Computed values

Task: estimate the DFT (PBEsol) result for B1 CsBr (remark: without LO-TO splitting).
Answer: highest zone-center phonon 73 cm-1
When CsBr (Pm-3m) is measured, the highest zone-centre phonon is 76.39 cm⁻¹ (measured phonon dispersion).

Q: What does r2SCAN meta-GGA give for imiterite (Ag2HgS2) (non-spin-polarized)?
A: The formation energy is -0.2 eV/atom.

Task: estimate the r²SCAN+rVV10, harmonic result for GeIr2Se2S [P21] (element: Ge).
Answer: root-mean-square displacement of Ge along one axis at 298 K by r2SCAN with dispersion forces 0.058 Å

Task: estimate the G0W0 with spin-orbit coupling result for Sr2PdO3 [Immm].
Answer: theoretical band gap 2.2 eV

Q: What does r2SCAN meta-GGA give for CrRhPt2 [P4/mmm]?
A: The density is 15.79 g/cm³, the cohesive energy is 5.36 eV/atom and the states at Fermi level is 1.14 per eV per atom.

Task: estimate the DFT (PBE) result for Ba2P7Cl [P21/m].
Answer: density 3.34 g/cm³, energy above competing phases 1 meV/atom and cohesive energy 3.81 eV/atom

Task: estimate the DFT (PBEsol) result for LiCu2Al [Fm-3m].
Answer: density of states within about 0.2 eV of the Fermi level 0.275 states/eV per atom, mean Fermi velocity 11.02 10⁵ m/s, shear modulus (Hill average) 46.86 GPa, Young's modulus (Hill average) 121.1 GPa, elastic constant C11 121.4 GPa and elastic constant C12 85.07 GPa

Q: What does r2SCAN meta-GGA give for YZnSnH [P3m1]?
A: The electron effective mass is 0.26 m_e.